First-principles data

compound	space group	system	theory	remark	result	measured
C8H4Cl2CuN2S4	C2/m, No. 12	-	r2SCAN+rVV10	-	1s orbital population per H atom (occupied states) 0.6; mean energy of the filled hydrogen 1s states measured from the Fermi level -7.48 eV; 3p orbital population per S atom (occupied states) 3.7; mean energy of the filled sulfur 3p states measured from the Fermi level -4.91 eV; 3p orbital population per Cl atom (occupied states) 5.6; mean energy of the filled chlorine 3p states measured from the Fermi level -3.08 eV	-
C4H6ClCuN10	P2/c	electrons	r2SCAN with spin–orbit coupling	The undoped crystal's own electrons and holes change the coefficient by 10 μV/K or more up to 10¹⁸ per cm³ at 300 K, up to 10²⁰ at 600 K and up to 10²¹ at 900 K, and the second set's often at heavier doping and lower temperature too. Those values, of which some even have their sign reversed, hang on the gap, and on giving electrons and holes the same relaxation time. r2SCAN usually makes a gap too narrow. HSE06 gives these bands a gap of 1.34 eV; The electrons are so heavy that they may hop rather than move in bands, which the calculation assumes	S (600 K, doping 1e+18 cm⁻³) 216 μV K⁻¹; S (600 K, doping 1e+19 cm⁻³) 137 μV K⁻¹; S (600 K, doping 1e+20 cm⁻³) -254 μV K⁻¹; S (600 K, doping 1e+21 cm⁻³) -140 μV K⁻¹	-
Y5Sb4Te	I4/m, No. 87	-	r2SCAN+rVV10	-	bulk resistivity times mean free path along the axis where the product is largest 37.5 ×10⁻¹⁶ Ω m²	-
Hf2MnIr	Fm-3m	(311) surface, no spin	r²SCAN	-	WF 3.7 eV	-
PaInTl2Te4	P2/m, No. 10	-	HSE06	-	max. abs. magnetic moment per Pa atom (within atomic spheres) 0.88 μB	-
Fe6OF11	P1	-	r2SCAN+U	-	VB1–VB2 splitting in the spin channel of the VBM 0.28 eV; energy offset to the valence-band maximum of the other spin channel 0.04 eV	-
niobium phosphide	I41md, No. 109	conduction electrons	r2SCAN with spin–orbit coupling	The undoped crystal's own electrons and holes change the coefficient by 10 μV/K or more up to 10²⁰ per cm³ at 300 K, up to 10²¹ at 600 K and up to 10²¹ at 900 K, and the second set's often at heavier doping and lower temperature too. Those values hang on the overlap, and on giving electrons and holes the same relaxation time. r2SCAN can close a real gap. HSE06 gives these bands no gap	maximum power factor divided by relaxation time at 300 K 20 ×10¹⁰ W/(m K² s); maximum power factor divided by relaxation time at 600 K 56 ×10¹⁰ W/(m K² s); maximum power factor divided by relaxation time at 900 K 66 ×10¹⁰ W/(m K² s)	-
Ga5Co2Hf	I4/mmm, No. 139	-	r²SCAN	-	total magnetic moment per atom 0.1 μB/atom	-
Ga2Sr5Ge	I4/mcm, No. 140	-	r²SCAN	-	average volume of strontium atoms by Bader partitioning 25.0 Å^3; average volume of gallium atoms by Bader partitioning 42.5 Å^3; average volume of germanium atoms by Bader partitioning 62.3 Å^3	-
Sr2Pt3Al4Si	P-4m2	-	r²SCAN	-	5d orbital population per Pt atom (occupied states) 9.2; mean energy of the filled platinum 5d states measured from the Fermi level -3.75 eV; 3p orbital population per Al atom (occupied states) 2.2; mean energy of the filled aluminum 3p states measured from the Fermi level -3.40 eV; 3p orbital population per Si atom (occupied states) 3.1; mean energy of the filled silicon 3p states measured from the Fermi level -3.55 eV	-
Sn3Ni2Y2	Cmcm, No. 63	-	r²SCAN	-	ωp 2.49 eV; root-mean-square Fermi velocity 3.17 ×10⁵ m/s; ρλ 27.7 ×10⁻¹⁶ Ω m²; plasma frequency along the direction where it is lowest 2.32 eV; largest intraband plasma frequency 2.80 eV; resistivity–mean free path product along the best axis 23.0 ×10⁻¹⁶ Ω m²	-
HgAsP	Pna21, No. 33	-	r2SCANh, of the electrons alone, at long wavelengths	-	n_max − n_min 0.020; index of refraction 3.416	-
Y2Sc2BiP	I4mm	-	r²SCAN	-	antiferromagnetic transition temperature 237 K; mean-field ordering temperature 395 K; magnon energy bandwidth 729 meV	-
Ni3Ta2Si	R-3m, No. 166	-	r²SCAN	-	calculated Eg^SOC 0.00 eV	-
Cu2HgTiS4	I-42m	+0.75% uniaxial strain along [100]	HSE06	-	calculated bandgap 1.3 eV	-
In2BeS4	I-42m, No. 121	-	r²SCAN	-	convex hull distance ΔE_hull 19 meV per atom; atomization energy per atom 3.79 eV atom⁻¹; ρ 3.81 g/cc	-
platinum disulfide	R-3m, No. 166	temp. 300 K	r2SCAN+rVV10	-	κ_lat (a axis) 130 W/m·K; κph ∥ b 130 W/m·K; lattice thermal conductivity along the c axis 1.6 W/m·K	PtS2 (P-3m1): thermal conductivity = 85.6 W/(m K) (film, 4 nm, in the basal plane, 295 K, optothermal Raman)
InGaP2	P3m1	-1.5% biaxial strain in the (0001) plane	GLLB-SC	-	calculated min. direct gap 1.479 eV	unstrained Ga0.5In0.5P (alloy, F-43m): band gap = 1.92 eV (298 K, totally disordered alloy, near 1:1 Ga:In)
Sn2AgCu3S4Se2	P1, No. 1	-	PET-OMAD-S (machine-learned potential)	-	atomic volume 21 Å³/atom	-
FeIr2Al3	P4/mmm	-	r²SCAN	-	spin polarization ratio near the Fermi energy -23.69 %; maximum local spin moment 0.139 μB	-
FeAlO4H2	Pmn21, No. 31	(0 1 0) slab	r2SCAN+rVV10	-	surface energy γ 0.5 J m-2	-
Al2Cu2La	I4/mmm, No. 139	-	r²SCAN	-	La 5d PDOS at EF (states/eV/La atom) 1.05; La 4f PDOS at EF (states/eV/La atom) 0.079; Cu 3d PDOS at EF (states/eV/Cu atom) 0.11; Al 3p PDOS at EF (states/eV/Al atom) 0.56	-
Y2SiCrO8	I-4, No. 82	-	HSE06	-	calculated min. direct gap 2.081 eV; median optical transition energy 7.418 eV	-
cubic InSb(110) deposited on monoclinic Cu2SiSe3(010)	-	-	r2SCAN+rVV10 with HSE06 band edges	-	valence-band edge of InSb above that of Cu2SiSe3 0.61 eV; conduction-band edge of InSb above that of Cu2SiSe3 -0.71 eV	-